ordered SbTe$_{0.5}$S$_{2.5}$ (Cmcm) by DFT-HSE06 -> computed energy gap 0.68 eV
Ni$_5$O$_8$ (F$\bar{4}$3m) by MVS -> computed energy gap 0.00 eV
Na$_3$Sc$_2$SbSe$_6$ (C2/m) by DFT-HSE06 -> computed energy gap 2.40 eV
LaPt2AuSi (P4/nmm) by DFT-HSE06 -> computed energy gap 0.00 eV
ScNbO$_4$ (C2/m), using the AlNbO$_4$ cell parameters by DFT-HSE06 -> computed energy gap 5.09 eV [experimental value: ScNbO4 (P2/c): optical gap 4.8 eV (from a fit with excitons, not a Tauc plot, at room temperature, by diffuse reflectance, on a powder)]
MnGe$_4$ (Im$\bar{3}$m) by MVS -> computed energy gap 0.00 eV
Rb$_2$Pd$_4$U$_6$S$_{17}$ (P4/mnc) by DFT-HSE06 -> computed energy gap 1.69 eV
Ag2CrF6 (P321) by DFT-r2SCAN -> computed energy gap 0.00 eV
Nb2MoO8 (P1) by DFT-HSE06 -> computed energy gap 3.48 eV
KIn(TeO3)2 (Pnma), on the r2SCAN structure by HSE06 with spin-orbit coupling -> computed energy gap 4.10 eV
FeTe (Cmme) by r²SCAN+rVV10 -> computed energy gap 0.46 eV
HfIr$_2$B$_2$ (I4/mmm) by DFT-PBEsol -> computed energy gap 0.00 eV
Na$_2$Ga$_2$GeS$_6$ (Fdd2), based on the r2SCAN crystal structure by an optimally tuned hybrid with spin-orbit coupling -> computed energy gap 4.73 eV [experimental value: band gap 3.29 eV (orthorhombic)]
Ti2Te (Cmcm) by DFT-HSE06 -> computed energy gap 0.00 eV
Ba$_5$CaAu$_3$ (P2/m) by DFT-r2SCAN -> computed energy gap 0.00 eV
NaInF$_3$ (C2/m) by DFT-HSE06 -> computed energy gap 3.42 eV